Computed values

formula	space group	system	experiment	theory	remark	result
Li₂EuCu₂Ge₂	No. 166	-	-	PBE	-	total magnetic moment per atom 0.93 Bohr magnetons per atom
Nb₂CSn MAX phase	No. 194	-	-	r2SCAN	-	mean atomic volume 15.9 Å³/atom
In₄BAs₂Sb₃	No. 8	Pb_In (next to 4 Sb), 1 out of 12	-	PBEsol	-	lattice parameter a 7.485 Å; unit-cell edge length b 4.319 Å; unit cell dimension c 18.07 Å; mean distance between the dopant and its 4 nearest neighbours 2.870 Å; ΔV_atom/V_atom 1.172 %
K2NiF4-type Rb2MgF4	I4/mmm	-	-	r2SCAN	-	volumetric mass density 3.98 g/cm^3; energy above the convex hull of competing phases -9 meV/atom; cohesive energy Ec 4.33 eV per atom
FeAu(CN)₃	No. 2	-	-	r2SCAN	-	volumetric mass density 4.26 g/cm^3; energy above the convex hull of competing phases 483 meV/atom; cohesive energy Ec 5.22 eV per atom
BaP4	I-4m2	-	-	r2SCAN+rVV10	-	formation energy -0.60 eV per atom
calcium thiogallate	No. 70	-	-	r2SCAN	-	volumetric mass density 3.31 g/cm^3; energy above the convex hull of competing phases -36 meV/atom; cohesive energy Ec 4.12 eV per atom
Hg₂CdBr₂F₄	No. 164	-	-	r2SCAN+D4	-	formation energy -1.48 eV per atom
RbN3	P4/mmm	+1.5% biaxial strain in the (100) plane	unstrained RbN3 (I4/mcm): highest zone-centre phonon = 2008 cm⁻¹ (infrared)	PBEsol	without LO-TO splitting	highest phonon wavenumber at q = 0 (without LO–TO splitting) 2156 1/cm
rock-salt zirconium nitride	-	P = 8 GPa	ZrN (fcc, Fm-3m) at ambient pressure: resistivity = 21 μΩ cm	r2SCAN	-	ρ(300 K) 12.8 micro-ohm cm
HfReOs	No. 63	-	-	PBE	-	total magnetic moment per atom 0.00 Bohr magnetons per atom
TlScTe₂	No. 166	-	-	r2SCAN, of the electrons alone, at long wavelengths	-	double refraction 0.116; refraction index 3.323
B₄Sb₃P	No. 215	-	-	PET-MAD-S 1.6 (machine-learned potential)	-	mean atomic volume 16.2 Å³/atom
Co2SeI2	I-4m2	-	-	HSE06	-	computed minimum direct energy gap 2.66 eV
lithium zinc vanadate	No. 7	-	-	HSE06	-	computed VBM–CBM gap 4.93 eV
sodium zinc fluoride	No. 62	ε_biax = +3% in the (001) plane	-	PBE	doubtful	hole effective mass mh* harmonically averaged over directions 1.635 m0
brannerite-type magnesium metavanadate	-	-	-	HSE06	-	computed minimum direct energy gap 4.06 eV
Sr₄Al₆O₁₃	No. 217	-	-	HSE06	-	computed VBM–CBM gap 4.93 eV
K(NH₃)BH₄	No. 160	-	-	PBE	-	volumetric mass density 1.05 g/cm^3; energy above the convex hull of competing phases 29 meV/atom; cohesive energy Ec 3.17 eV per atom
3C-silicon carbide	No. 216	(001) plane strained biaxially by -3.6%, remaining dimensions unchanged	unstrained SiC (3C, F-43m): hole mass = 0.45 m_e	GFN1-xTB (tight binding)	doubtful	hole effective mass mh* harmonically averaged over directions 0.749 m0
KMn₃AsS₂	No. 71	-	-	r2SCAN	-	volumetric mass density 3.32 g/cm^3; energy above the convex hull of competing phases 18 meV/atom; cohesive energy Ec 3.73 eV per atom
CsNaPd₄As₄	No. 26	-	-	r2SCAN	-	formation energy -0.49 eV per atom
MgZnAs2O7	C2	C2 order with 100% unlike pairs	-	PBEsol	doubtful: the cell's symmetry or starting geometry may have kept it from a lower structure	lattice parameter a 6.555 Å; unit-cell edge length b 8.538 Å; unit cell dimension c 4.810 Å; volumetric mass density 4.465 g/cm^3; average nearest-neighbour interatomic distance 1.759 Å
B₂AsSb	No. 115	-	-	PBEsol	-	elastic constant C33 231.3 GPa; elastic constant C44 120.6 GPa; ν_VRH 0.166; theoretical Vickers hardness (Hv, empirical model) 15.54 GPa; longitudinal sound velocity vl (polycrystalline) 6.657 km s⁻¹; transverse elastic wave velocity in the polycrystal 4.214 km s⁻¹